Crystal; Symmetry; System; Theory; Remark; Result; measured
Ga2Al2BAs5; R3m; -1.2% uniaxial strain along [0001]; HSE06 hybrid DFT; -; average volume per atom 21 A^3/atom; -
4H-ZnS; -; H(i); HSE06 hybrid DFT; -; "(+/-) level relative to the valence band maximum 2.26 eV; (+/-) level's depth below the conduction band minimum 1.15 eV"; -
Ti7Mn4Co4Ga; P-43m; double counting: fixed, bands: pbesol, kelvin: 600; PBEsol+DMFT at 600 K with a fixed double counting; -; minimum of the magnetic-ion character at the VBM and at the CBM (DMFT, 0 if gapless or if the gap is set by a wide band) 0.00 %; -
trigonal BaSr2O3; P-3m1; Cl(O), site 1b at 0 0 0.5, in the growth that favours it most; r2SCAN with HSE06 band edges; further charges may be stable; "defect formation energy at the valence band maximum (q = +1) -2.18 eV; defect formation energy at the valence band maximum (q = 0) 1.97 eV"; -
rhombohedral CuBe; R-3m; spin-orbit: if heavy; isotropic Eliashberg theory in r2SCAN; -; r2SCAN-based isotropic Migdal–Eliashberg critical temperature corrected for spin-orbit interaction where applicable 0.5 K; -
tetragonal Zr2MnRh; P4/mmm; -; r2SCAN meta-GGA; metallic, and in good metals electrons carry most of the heat; "ratio of bulk to shear moduli (K/G) 2.68; longitudinal speed of sound 4.70 km/s; transverse acoustic velocity 2.34 km/s; mean acoustic wave velocity 2.63 km/s; θD 299 K; lower limit of lattice thermal conductivity 0.76 W m⁻¹ K⁻¹"; -
CsBeCrTe3; Cmcm; -; r2SCAN+rVV10; -; "distance between the nearest beryllium and tellurium atoms 2.44 Å; distance between the nearest chromium and tellurium atoms 2.77 Å; distance between the nearest cesium and tellurium atoms 3.81 Å"; -
triclinic BaSi7P10; P1; -; r2SCAN meta-GGA; -; "powder d_eff 83.6 pm/V; max. d_SHG (all polarizations parallel) 161 pm/V; Miller's ratio 0.114 pm/V"; -
Gd2CuTiO6; P21/m; -; r2SCAN+U; without LO-TO splitting; maximum zone-center phonon frequency (no LO-TO splitting) 735 cm^-1; -
NaNpPo2; R-3m; -; r2SCAN+rVV10; -; "hole effective density of states (Nv) at 300 K 1.1e+19 cm⁻³; valence-band separation Ev1 − Ev2 within the VBM spin channel 0.00 eV; energy separation between the spin-up and spin-down valence-band maxima 1.15 eV"; -
monoclinic Zn2VO4; C2/m; -; r2SCAN+U; -; "mean Bader effective charge QB of Zn 1.34 e; mean Bader effective charge QB of V 2.22 e; mean Bader effective charge QB of O -1.23 e"; -
tetragonal La2Pd4CuP3; P-4m2; -; r2SCAN meta-GGA; -; "La 5d orbital occupancy per atom 2.2; mean energy of the filled lanthanum 5d states measured from the Fermi level -2.86 eV; La 4f orbital occupancy per atom 0.2; mean energy of the filled lanthanum 4f states measured from the Fermi level -2.23 eV; Pd 4d orbital occupancy per atom 9.2; mean energy of the filled palladium 4d states measured from the Fermi level -3.68 eV"; -
triclinic Hg2CdO2(SO4); P-1; -; r2SCAN meta-GGA; -; conduction-band effective mass 0.49 m0; -
tetragonal RaCe2MnS5; I4/mcm; -; HSE06 hybrid DFT; -; theoretical smallest valence-to-conduction band separation at the same k-point 2.30 eV; -
Re4Si7; Cm; -; revTPSS; -; average volume per atom 14 A^3/atom; -
hexagonal Mg4RuIrSn2; P-6m2; -; r2SCAN meta-GGA; -; "mean Bader effective charge QB of Mg 1.53 e; mean Bader effective charge QB of Ru -2.63 e; mean Bader effective charge QB of Ir -2.93 e; mean Bader effective charge QB of Sn -0.28 e"; -
hexagonal Pr3WO6Cl3; P63/m; -; r2SCAN meta-GGA; -; "average self-force constant of Pr 164 N/m; average self-force constant of W 675 N/m; average self-force constant of O 217 N/m; average self-force constant of Cl 76 N/m"; -
orthorhombic TaNb2VN4; Pmm2; -; HSE06 hybrid DFT; -; DOS within ~0.2 eV of EF 0.033 states/eV per atom; -
monoclinic Ba2ZnSnN; P21/m; Sn-119 Moessbauer spectrometry; r2SCAN+rVV10; -; "Sn isomer shift relative to CaSnO3 or SnO2 2.10 mm/s; Sn quadrupole splitting -2.02 mm/s; Vzz at the Sn nucleus 23.4 ×10²¹ V/m²; EFG asymmetry (Sn) 0.52"; -
orthorhombic Ir3Ge2; Pnma; -; r2SCAN meta-GGA; -; "density 15.40 g/cc; energy relative to competing phases 177 meV per atom; E_coh per atom 5.92 eV/atom; total density of states (TDOS) at EF 0.47 per eV per atom"; -
monoclinic NiRu2; C2/c; -; r2SCAN meta-GGA; -; "Ni 3d PDOS at EF (states/eV/Ni atom) 1.13; Ru 4d PDOS at EF (states/eV/Ru atom) 0.86"; -
Cs2KBO3; C2; -; r2SCAN meta-GGA; -; "Cs 5p orbital occupancy per atom 5.9; occupied Cs 5p band centre relative to the VBM -8.22 eV; K 3p orbital occupancy per atom 5.9; occupied K 3p band centre relative to the VBM -13.08 eV; B 2p orbital occupancy per atom 1.1; occupied B 2p band centre relative to the VBM -3.55 eV"; -
cubic Ti3Mo; Fm-3m; -; r2SCAN meta-GGA; -; "unscreened Drude plasma frequency ħω_p 6.01 eV; lowest volume plasmon energy Ep 9.80 eV; −ε1/ε2 at 633 nm 0.03; solar energy absorption of an opaque layer 40 %; visible light transmission (VLT) through a 10 nm film 24 %; average imaginary part of the interband relative permittivity (800–2500 nm) 23"; -
tetragonal La2Pd5Si2; P4/mmm; -; r2SCAN meta-GGA; -; "Vzz at the Si nucleus 2.69 ×10²¹ V/m²; EFG asymmetry (Si) 0.00"; -
Cd3Zn3(BO3)4; R3; -; r2SCAN meta-GGA; -; "electron eff. mass (ab plane) 0.40 m0; effective electron mass in the c direction 0.43 m0"; -
PdSe2O5; C2/c; (310) surface, ending in Se (out of SeO2) over 2 O, O, 2 O (out of SeO2) and Pd2Se2; r2SCAN+rVV10; -; change in distance of the outermost Se atoms from the slab midplane on relaxation -0.05 Å; -
wurtzite BeO; -; Be(i); DD-RSH-CAM; further charges may be stable; "zero-phonon energy for hole capture at a centre of charge +1 7.88 eV; lattice reorganization energy λ (h⁺ capture, initial q = +1) 2.35 eV; average phonon energy ⟨ħω⟩ for hole trapping at a defect of charge +1 107 meV; lower limit of the Huang-Rhys parameter for hole capture at q = +1 22.0; ΔEb (classical, nonradiative hole capture, q = +1) 3.25 eV; emission maximum assuming radiative hole capture by a center of charge +1 5.53 eV"; -
tetragonal ordered CuAl0.5Ga0.5S2; I-4; -; r2SCAN meta-GGA; -; "frequency of the lowest Γ-point optical mode (negative values denote imaginary frequencies) 83.02 cm^-1; mean clamped-ion dielectric constant 6.651; directionally averaged long-wavelength refractive index 2.579"; -
hexagonal WRu5; P-62m; -; r2SCAN meta-GGA; metallic, and in good metals electrons carry most of the heat; "electronic thermal conductivity from the Wiedemann–Franz law at 300 K 45 W m⁻¹ K⁻¹; ratio of bulk to shear moduli (K/G) 1.71; longitudinal speed of sound 6.60 km/s; transverse acoustic velocity 3.78 km/s; mean acoustic wave velocity 4.20 km/s; θD 521 K; lower limit of lattice thermal conductivity 1.4 W m⁻¹ K⁻¹"; -
NbP; P-6m2; -; r2SCAN meta-GGA; -; room-temperature resistivity 23 uOhm cm; NbP (non-centrosymmetric tetragonal, I41md): resistivity = 33 μΩ cm (single crystal, 300 K, electrical transport)
hexagonal Gd2PdSi3; P6/mmm; Gd-155 Moessbauer spectrometry; r2SCAN meta-GGA; -; mean IS (vs. SmPd3 source) 0.55 mm/s; -
hexagonal Si3N4(0001) with a cubic TiW(111) [bcc (111)] overlayer; -; -; r2SCAN+rVV10; -; "shortest interatomic distance across the interface 1.98 Å; interface dipole -0.630 eV"; -